DFT results

When Bi2HgB8N8 (R-3m) is calculated with HSE06, the theoretical band gap is 0.0 eV. We ran mBEEF on orthorhombic HfPd<sub>2</sub>TiW<sub>2</sub> (Imm2) (+2.25% strain along the [010] axis, no transverse cell relaxation) and found that its theoretical band gap is 0.0 eV. When monoclinic SSc<sub>5</sub>Se<sub>5</sub> (C2/m) is calculated with r²SCAN, the theoretical band gap is 0.0 eV. We ran r²SCAN on cubic Au<sub>4</sub>SbY (F-43m) and found that its theoretical band gap is 0.0 eV. When unstrained AgGaSe2 (I-42d) is measured, the band gap is 1.8 eV. When tetragonal AgGaSe<sub>2</sub> (silver selenogallate) (P-4m2) (+0.8% [110] uniaxial strain) is calculated with PBEsol, the theoretical band gap is 0.0 eV. We ran HISS+SOC on tetragonal N<sub>4</sub>Rb<sub>2</sub>TiW (I-4) and found that its theoretical band gap is 3.2 eV. Experiment gives MgZn3Te4 (alloy, F-43m) a band gap of 2.4 eV (UV-vis-NIR transmittance). We ran HSE06 on MgZn3Te4 (P-43m) and found that its theoretical band gap is 2.4 eV. When a random solid solution of Zn<sub>0.104</sub>Mg<sub>0.896</sub>Se (P6<sub>3</sub>mc) is calculated with HSE06, the theoretical band gap is 3.5 eV. We ran HSE06 on cubic IrMo<sub>3</sub>N (Pm-3m) and found that its theoretical band gap is 0.0 eV. When Sr2CuNiO3Se (P4/nmm) is calculated with HSE03, the theoretical band gap is 0.0 eV. We ran HSE06 on CsK3Sb2O5 (Cm) and found that its theoretical band gap is 4.1 eV. We ran PBEsol on monoclinic FeNaS<sub>4</sub>Ti (Cm) (under 2.5 GPa pressure) and found that its theoretical band gap is 0.0 eV. When hexagonal GeRhTi (P-62m) is calculated with r²SCAN, the theoretical band gap is 0.0 eV. When monoclinic C<sub>4</sub>H<sub>5</sub>N<sub>5</sub>O<sub>2</sub> (P2<sub>1</sub>/c) is calculated with HSE06, the theoretical band gap is 5.2 eV. When monoclinic PPd<sub>3</sub>Pt (C2/m) (+2% biaxial strain parallel to (001)) is calculated with HSE06, the theoretical band gap is 0.0 eV. We ran HSE06 on Fe2Ni6Ge (C2/m) and found that its theoretical band gap is 0.0 eV. We ran HSE06 on monoclinic C<sub>10</sub>H<sub>12</sub>BrNO<sub>3</sub>S (P2<sub>1</sub>) and found that its theoretical band gap is 4.6 eV. When half-Heusler BiNiY (+2% biaxial strain parallel to (001)) is calculated with WC (remark: doubtful: the gap is so narrow that the bands may be crossed or inverted), the theoretical band gap is 0.1 eV. As measured, LuPO4 (I41/amd) has a band gap of 8.3 eV. We ran DD-r2SCANH with spin-orbit coupling on xenotime-type lutetium(III) phosphate and found that its theoretical band gap is 9.9 eV. When Au2Ag2Sn3 (Amm2) (on the lattice of Ni2Ag2Sn3) is calculated with HSE06, the theoretical band gap is 0.0 eV. We ran PBEsol on orthorhombic Al<sub>3</sub>As<sub>2</sub>InP<sub>2</sub> (Pmm2) and found that its theoretical band gap is 1.3 eV. As measured, unstrained Ta2O5 (phase not stated) has a band gap of 3.9 eV. When orthorhombic Ta<sub>2</sub>O<sub>5</sub> (ditantalum pentoxide) (Cmmm) (strained +5.4% in shear between [100] and [010]) is calculated with revPBE0, the theoretical band gap is 4.6 eV. We ran HSE06 on cubic In<sub>2</sub>OsTi (F-43m) and found that its theoretical band gap is 0.2 eV. When BiPO4 (P21/m) is measured, the optical gap is 4.2 eV (from a Tauc plot for an indirect gap, at an unstated temperature, by diffuse reflectance, on a powder). When monoclinic BiPO<sub>4</sub> (bismuth orthophosphate) (P2<sub>1</sub>/m) is calculated with HSE06, the theoretical band gap is 5.2 eV. When tetragonal FeO<sub>6</sub>SnSr<sub>2</sub> (P4/mmm) is calculated with HSE06, the theoretical band gap is 0.0 eV. We ran M05-2X on orthorhombic Al<sub>4</sub>SSe<sub>4</sub>Te (Pmm2) (-1.5% biaxial strain parallel to (100)) and found that its theoretical band gap is 5.6 eV. We ran PBEsol+SOC on a film, in (001) orientation, of NbTi<sub>2</sub> (about 13 Å thick, with tantalum in place of the outermost titanium) and found that its theoretical band gap is 0.0 eV. We ran HSE06 on tetragonal Ba<sub>2</sub>NbO<sub>4</sub> (I4/mmm) and found that its theoretical band gap is 0.0 eV. We ran HSE06 on Rb2Al2As2O7 (P-3m1) and found that its theoretical band gap is 5.7 eV. When tetragonal AgKSe (P4/nmm) is calculated with HSE06, the theoretical band gap is 1.4 eV. Measurements on Mg3Sb2 (α, P-3m1) find a band gap of 0.82 eV (298 K). We ran HSE06 on Mg3Sb2 (Ia-3) and found that its theoretical band gap is 1.8 eV. When tetragonal BMnW (P4/mbm) is calculated with HSE06, the theoretical band gap is 0.0 eV.